Calculated properties

D022 VNi3 (space group I4/mmm) was studied in r2SCAN, where its volume equals 10.8 Å³ per atom. Experiment gives it a volume of 11.14 Å³/atom (diffraction).
monoclinic GaBO<sub>3</sub> (space group C2/c, #15) was studied in PBE, where its energy of formation equals -2.02 eV per atom.
tetragonal Sr<sub>3</sub>VO<sub>5</sub> (space group P4/mmm, #123) was studied in r2SCAN+U, where its density equals 5.13 g/cm³, its energy above competing phases equals 16 meV/atom and its states at Fermi level equals 0.09 per eV per atom.
Within r2SCAN+rVV10, rhombohedral YCl<sub>3</sub> (space group R-3c, #167) is found to have a highest vibration at Γ, without the longitudinal shift of 309 cm⁻¹, a strongest Raman line between 120 and 400 cm⁻¹ of 167 cm⁻¹, a scattering efficiency of the strongest Raman line between 120 and 400 cm⁻¹ of 58.3 10⁻⁹ per cm and steradian, a scattering efficiency of all the Raman lines between 120 and 400 cm⁻¹, longitudinal ones aside of 132.2 10⁻⁹ per cm and steradian and a share of the strongest Raman line between 120 and 400 cm⁻¹ in the spectrum's area of 40 %.
trigonal PbTi<sub>2</sub>SiO<sub>8</sub> (space group P3m1, #156) (at 1 GPa) was studied in r2SCAN (remark: doubtful), where its hole mass (harmonic mean over directions) equals 2.678 m_e.
Within r2SCAN+U, tetragonal Na<sub>2</sub>MoF<sub>6</sub> (space group P4<sub>2</sub>/mnm, #136) is found to have a computed least direct gap of 1.95 eV.
monoclinic YTi<sub>2</sub>O<sub>5</sub>F (space group P2<sub>1</sub>/m, #11) was studied in r2SCAN, where its net moment equals 0.00 μB per atom.
hexagonal BaSrAu<sub>2</sub>Sb<sub>2</sub> (space group P-6m2, #187) was studied in linear response in PBEsol, with spin-orbit coupling, where its electron-phonon coupling λ, with spin-orbit coupling equals 0.17.